r2SCAN predicts that MnNi$_6$Pt$_{12}$ (R$\bar{3}$) has a sizes of spin moments (with spin-orbit coupling, Mn) of 3.93 μB, a sizes of spin moments (with spin-orbit coupling, Ni) of 0.98 μB, a sizes of spin moments (with spin-orbit coupling, Pt) of 0.29 μB and a net spin moment (with spin-orbit coupling) of 12.80 μB per formula unit.

r2SCAN with HSE06 band edges predicts that Sr on Ag's site in Ag2GaBO4 (I-4) (site 2a at 0 0 0, in equilibrium with the phases into which the crystal would decompose) (remark: further charges may be stable) has a formation energy with Fermi level at valence band top (charge +1) of 0.42 eV and a formation energy with Fermi level at valence band top (charge 0) of 2.46 eV.

r2SCAN with HSE06 band edges predicts that B vacancy in Sr7Hf(BO3)6 (R-3) (remark: further charges may be stable) has a zero phonon line (hole capture at charge -3) of 3.08 eV, a relaxation energy (hole capture at charge -3) of 1.19 eV, a mean phonon energy (hole capture at charge -3) of 36 meV, a lower bound on the Huang Rhys factor (hole capture at charge -3) of 32.9, a classical barrier to nonradiative capture (hole capture at charge -3) of 0.75 eV and an emission peak if radiative (hole capture at charge -3) of 1.89 eV.

r2SCAN gives SrIrN (P4$_2$/mmc) a formation energy of -0.72 eV per atom.

r2SCAN gives Li$_5$SbS$_4$ (Immm) a nearest neighbours (Li–S) of 2.42 Å and a nearest neighbours (Sb–S) of 2.73 Å.

Measurements on In0.25Ga0.75N (alloy, wurtzite, P63mc) find a band gap of 2.71 eV (film, spectroscopic ellipsometry). r2SCANh gives InGa3N4 (Pmc21) a calculated least direct gap of 2.18 eV, a density of 6.46 g/cm³ and an energy above competing phases of 29 meV/atom.

PBEsol predicts that ZnMnSn (P4/nmm) (remark: not the ground state) has a lowest optical phonon at the zone centre (negative if imaginary) of 86.76 cm⁻¹.

HSE06 predicts that Cu3Au-type Pt$_3$Sn (+2% (001) biaxial strain, out-of-plane dimension fixed) has a lowest optical phonon at the zone centre (negative if imaginary) of 77.52 cm⁻¹.

r2SCAN gives Pd3Sn2Sb (Cmcm) an interband ε2 (3 eV) of 8.4 and an interband ε2 (5 eV) of 6.5.

r2SCAN+rVV10 gives C$_{22}$H$_{17}$P (P2$_1$) a formation energy of 0.04 eV per atom.

r2SCAN+rVV10 with HSE06 band edges gives P42/nmc HfO2(100) on P-62m NaO(10-10) a valence offset (film less substrate) of -1.08 eV and a conduction offset (film less substrate) of 1.25 eV.

r2SCAN predicts that LaFeAl (C2/m) has a shear modulus of 31.0 GPa, a Young's modulus of 78.6 GPa, a Poisson ratio of 0.27, a density of 5.62 g/cm³, a hydrostatic bulk modulus of 53.9 GPa and a universal anisotropy index of 2.0.

PBEsol gives In$_3$AlSb$_2$As$_2$ (R3m) a lowest optical phonon at the zone centre (negative if imaginary) of 27.69 cm⁻¹.

r2SCAN gives Y2FeCoSi2 (P-4m2) an electrons per atom (filled shells, Si 3p) of 3.1 and a band centre from the Fermi level (filled shells, Si 3p) of -3.15 eV.

HSE06 gives Ba6GaBiSb (P-6) a calculated band gap of 0.00 eV.

r2SCAN predicts that La$_3$Tl$_2$Sn$_5$ (Cmmm) has an interband ε2 (3 eV) of 13 and an interband ε2 (5 eV) of 7.1.

r2SCAN+rVV10 predicts that MgIn$_2$Ge$_2$ (100) (P4/mbm) (remark: perhaps lowered by a distortion) has a surface energy of 0.58 J/m².

r2SCAN+rVV10 predicts that C$_{10}$H$_{22}$Br$_2$N$_2$ (C2/c) has a hole mass (at 6° from the normal to the bc plane) of 6.2 m_e, a hole mass (along b) of 18 m_e and a hole mass (at 6° from c) of 48 m_e.

r2SCAN predicts that zinc orthoarsenite (Pbam) has a strongest infrared line of 670 cm-1, a strongest infrared line's intensity of 773 km/mol, a total infrared intensity of 5659 km/mol and a highest polar longitudinal frequency of 782 cm-1.

r2SCAN gives S 2p in Zn$_4$Se$_3$S (R3m) (reference: 2H-TaS2, in space group 194) a binding energy from the valence band top of 161.37 eV, a binding energy shift of 0.56 eV, an initial state part of the shift of -0.10 eV and a screening part of the shift of 0.66 eV.

r2SCAN+rVV10 predicts that RbLiRuF$_6$ (11$\bar{2}$0) (P312) (5.3 Å thick film) (remark: doubtful: the run may have ended in a false, metastable or unconverged electronic or spin state) has a calculated band gap of 1.05 eV.

r2SCAN gives LiTCB (P$\bar{4}$3m) (remark: doubtful) a hole mass (harmonic mean over directions) of 3.220 m_e.

r2SCAN+rVV10 predicts that SrLa2Se4 (I-42d) (at 600 K) has a median free path (heat carriers) of 6.2 nm, a median speed (heat carriers) of 2.1 km/s and a median lifetime (heat carriers) of 2.9 ps.

PBEsol gives AgBSi4N4 (P-43m) (remark: without LO-TO splitting) a highest zone-center phonon of 1229 cm⁻¹.